{"compound": "MoVC", "space_group": "P3m1", "method": "PBEsol", "density of states N(E) averaged over approximately E_F ± 0.2 eV [states/eV per atom]": 0.473, "Fermi velocity averaged over the Fermi surface [10⁵ m/s]": 4.712, "G_H [GPa]": 154.6, "Young's modulus E in the Hill approximation [GPa]": 387.4, "elastic stiffness constant C11 [GPa]": 517.2, "elastic stiffness constant C12 [GPa]": 119.8}
{"compound": "HfCu", "space_group": "Pm-3m", "method": "r2SCAN", "maximum local magnetic moment [Bohr magnetons]": 0.33, "saturation magnetic polarisation J_s [T]": 0.25, "magnitude of the spin polarization at the Fermi level [%]": 25, "energy of the lowest non-ferromagnetic order relative to the ferromagnetic state [meV per magnetic atom]": 39}
{"compound": "ordered AlP0.5As0.5", "space_group": "P3m1", "system": "ε_biax = -1.2% in the (11-20) plane", "method": "GW (G0W0 from PBE)", "calculated lowest direct bandgap [eV]": 2.573}
{"compound": "Li5OI3", "space_group": "P4/mmm", "method": "PBE", "atomic volume [Å³ per atom]": 20.9}
{"compound": "ordered LaAs0.5P0.5", "space_group": "P4/mmm", "method": "PET-OMAD-S (machine-learned potential)", "G_H [GPa]": 16.16, "Young's modulus E in the Hill approximation [GPa]": 45.28, "highest Γ-point phonon frequency of the simulation cell [cm⁻¹]": 147.0, "ΔE_mix vs. Fm-3m LaP and Fm-3m LaAs [meV atom⁻¹]": 3.711, "VRH Poisson's ratio": 0.401, "polycrystalline longitudinal sound velocity [km/s]": 4.149}
{"compound": "Ac2CaS4", "space_group": "I-42d", "method": "r2SCAN", "mass density [g/cm3]": 5.79, "energy relative to competing phases [meV atom⁻¹]": 26, "cohesive energy E_c [eV/atom]": 5.48}
{"compound": "Sn2Ru3S2", "space_group": "R-3m", "method": "r2SCAN", "mass density [g/cm3]": 8.15, "cohesive energy E_c [eV/atom]": 4.77, "DOS(E_F) [per eV per atom]": 0.37}
{"compound": "MnO", "space_group": "F-43m", "system": "transition: Néel", "method": "r2SCAN linear response, mean field", "Néel temperature in the mean-field approximation (linear response) [K]": 469}
{"compound": "Fe2CoO3", "space_group": "I4/mmm", "method": "PBE", "magnetic moment [μ_B/atom]": 1.83}
{"compound": "rhombohedral TiBaO3", "method": "PBEsol", "atomic volume [Å³ per atom]": 12.8, "experiment": "volume 12.84 Å³/atom (diffraction)"}
{"compound": "CrSBr", "space_group": "Pmmn", "system": "isolated sheet, 1-layer", "method": "LDA", "cleavage energy [J/m^2]": 0.16}
{"compound": "NiPrTeO6", "space_group": "Pna21", "method": "r2SCAN", "remark": "4f moments left out; the magnetic order is undecided", "magnetic moment [μ_B/atom]": 0.11}
{"compound": "Y5GaN6", "space_group": "P-6m2", "method": "PBE0@PBE", "calculated lowest direct bandgap [eV]": 2.618}
{"compound": "ordered K0.5Na0.5NbO3", "space_group": "R3", "method": "r2SCAN", "high-frequency relative permittivity": 4.91, "experiment": "K0.5Na0.5NbO3 (alloy, Amm2): electronic permittivity 4.8 (99% dense, 295 K, oscillator fit to infrared reflectivity and THz spectra)"}
{"compound": "YZrSb", "space_group": "I4/mmm", "method": "PBEsol", "mass density [g/cm3]": 6.86, "DOS(E_F) [per eV per atom]": 0.92}
{"compound": "ordered Mg0.5Zn0.5Se", "space_group": "P-4m2", "method": "HSE06@PBE", "calculated bandgap energy [eV]": 2.82}